Computed values

Compound & Space group & System & Theory & Remark & Result & measured \\
\hline
CaIrNiSi2 & I-4m2 & - & vdW-DF2 & - & lowest optical phonon at the zone centre (negative if imaginary) 127.8 cm⁻¹ & - \\
CsLi2SeCl & I4mm & - & PBEsol & - & lowest optical phonon at the zone centre (negative if imaginary) 59.02 cm⁻¹; mean electronic relative permittivity 3.579; long-wavelength refractive index (mean over directions) 1.892; birefringence (extraordinary less ordinary index) -0.038 & - \\
Mg$_{2}$ZnAl$_{6}$ & C2/m & - & PET-MAD-S 1.6 (machine-learned potential) & - & lowest optical phonon at the zone centre (negative if imaginary) 82.89 cm⁻¹ & - \\
NaGaGeO$_{4}$ & I$\bar{4}$ & - & PBEsol & doubtful: two programs disagree under PBEsol & lowest optical phonon at the zone centre (negative if imaginary) 128.7 cm⁻¹ & - \\
RbMgAuSe$_{2}$ & Cmme & - & r2SCAN & - & lowest optical phonon at the zone centre (negative if imaginary) 29.69 cm⁻¹; mean electronic relative permittivity 4.661; long-wavelength refractive index (mean over directions) 2.159 & - \\
Mg2NF & I41/amd & +1% biaxial strain in the (110) plane & PBEsol & - & lowest optical phonon at the zone centre (negative if imaginary) 115.1 cm⁻¹; mean lattice thermal conductivity at 300 K 13.85 W/(m K); lattice thermal conductivity across the c axis at 300 K 15.70 W/(m K); lattice thermal conductivity along the c axis at 300 K 10.14 W/(m K); mean lattice thermal conductivity at 300 K with a single isotope of each element 14.10 W/(m K) & - \\
Pb$_{6}$HfO$_{8}$ & Fm$\bar{3}$m & - & r2SCAN & - & lowest optical phonon at the zone centre (negative if imaginary) -232.8 cm⁻¹ & - \\
Au$_{3}$Ag$_{2}$Zn & Cmmm & - & PET-MAD-S 1.6 (machine-learned potential) & - & lowest optical phonon at the zone centre (negative if imaginary) 44.69 cm⁻¹ & - \\
OsPdSb & F$\bar{4}$3m & - & r2SCAN & - & lowest optical phonon at the zone centre (negative if imaginary) 167.6 cm⁻¹ & - \\
Cd6ZnSe3Te4 & R3m & - & Stillinger-Weber (force field) & - & lowest optical phonon at the zone centre (negative if imaginary) 24.57 cm⁻¹ & - \\
InGa$_{3}$P$_{3}$Sb & P3m1 & - & PBEsol & - & lowest optical phonon at the zone centre (negative if imaginary) 40.65 cm⁻¹ & - \\
reidite (ZrSiO4) & I41/a & +2.4% biaxial strain in the (001) plane, other dimensions held & rigid-ion Morse (force field) & - & lowest optical phonon at the zone centre (negative if imaginary) 219.4 cm⁻¹ & - \\
LiFeF$_{6}$ & P312 & - & r2SCAN & - & lowest optical phonon at the zone centre (negative if imaginary) 129.5 cm⁻¹ & - \\
SnSi$_{2}$CGe$_{2}$ & I$\bar{4}$m2 & - & HSE06 & - & lowest optical phonon at the zone centre (negative if imaginary) 61.40 cm⁻¹ & - \\
Mn$_{4}$Pd$_{3}$Ni & P4/mmm & - & r2SCAN & - & lowest optical phonon at the zone centre (negative if imaginary) 76.36 cm⁻¹ & - \\
VGa & Cmcm & +1.5% (001) biaxial strain, out-of-plane dimension fixed & HSE06 & - & lowest optical phonon at the zone centre (negative if imaginary) -101.6 cm⁻¹ & - \\
cadmium silicon phosphide chalcopyrite & - & under an applied pressure of 2 GPa & PBEsol & - & lowest optical phonon at the zone centre (negative if imaginary) 60.15 cm⁻¹; mean lattice thermal conductivity at 300 K 11.93 W/(m K); lattice thermal conductivity across the c axis at 300 K 12.48 W/(m K); lattice thermal conductivity along the c axis at 300 K 10.82 W/(m K); mean lattice thermal conductivity at 300 K with a single isotope of each element 12.28 W/(m K) & CdSiP2 (I-42d) at ambient pressure: thermal conductivity = 13.6 W/(m K) (295 K); CdSiP2 (chalcopyrite, I-42d) at ambient pressure: thermal conductivity = 13.6 W/(m K) (single crystal) \\
Ba$_{2}$CuAgCd$_{2}$S$_{5}$ & Cm & +2.25% (001) biaxial strain, out-of-plane dimension fixed & r2SCAN & - & lowest optical phonon at the zone centre (negative if imaginary) 41.54 cm⁻¹ & - \\
Ta$_{2}$Ge$_{3}$ & I4/mmm & - & HSE06 & - & lowest optical phonon at the zone centre (negative if imaginary) 79.30 cm⁻¹ & - \\
MAX-phase Mo$_{2}$GaC & - & -2% [1$\bar{1}$00] uniaxial strain & r2SCAN & - & lowest optical phonon at the zone centre (negative if imaginary) 79.43 cm⁻¹ & - \\
VNi & P2$_{1}$/m & +0.8% [010] uniaxial strain & MEAM (force field) & - & lowest optical phonon at the zone centre (negative if imaginary) 156.8 cm⁻¹ & - \\
Pb$_{2}$Ge$_{3}$SeTe$_{4}$ & Imm2 & - & PBEsol & - & lowest optical phonon at the zone centre (negative if imaginary) -68.87 cm⁻¹ & - \\
Be2Cd2HgS5 & R3m & - & r2SCAN & - & lowest optical phonon at the zone centre (negative if imaginary) 15.14 cm⁻¹ & - \\
RbGeP & R3m & - & LDA & - & lowest optical phonon at the zone centre (negative if imaginary) 79.11 cm⁻¹ & - \\
BaBi2ZrO6 & R-3 & at 3 GPa & r2SCAN & - & lowest optical phonon at the zone centre (negative if imaginary) 50.11 cm⁻¹; mean electronic relative permittivity 4.799; long-wavelength refractive index (mean over directions) 2.191; birefringence (extraordinary less ordinary index) -0.047 & - \\
Pt$_{2}$CuIn & Fm$\bar{3}$m & - & PET-MAD-S 1.6 (machine-learned potential) & - & lowest optical phonon at the zone centre (negative if imaginary) 91.48 cm⁻¹ & - \\
Cu$_{2}$TeBr$_{6}$ & R$\bar{3}$ & - & HSE06+D3 & - & lowest optical phonon at the zone centre (negative if imaginary) 38.13 cm⁻¹ & - \\
Pb3SnS2Se2 & Cmmm & - & LDA & - & lowest optical phonon at the zone centre (negative if imaginary) -63.35 cm⁻¹ & - \\
Cd2B & P-3m1 & - & PBEsol & - & lowest optical phonon at the zone centre (negative if imaginary) 31.82 cm⁻¹ & - \\
Rb$_{2}$Ag$_{2}$SeTe & P$\bar{6}$m2 & - & LDA & - & lowest optical phonon at the zone centre (negative if imaginary) 41.55 cm⁻¹ & - \\
Al3N2Sb & I-4m2 & - & HISS & - & lowest optical phonon at the zone centre (negative if imaginary) -109.8 cm⁻¹ & - \\
AgPbSeF & P4/nmm & -0.5% equibiaxial strain in (001) & N12 & - & lowest optical phonon at the zone centre (negative if imaginary) 39.44 cm⁻¹; mean electronic relative permittivity 9.975; long-wavelength refractive index (mean over directions) 3.158 & - \\